Table 2. First ionisation energy of some elements
Element	IE (eV)
tantalum	7.55
tin	7.34
boron	8.30
lanthanum	5.58
nitrogen	14.53
tellurium	9.01
cobalt	7.88
neptunium	6.27
barium	5.21
magnesium	7.65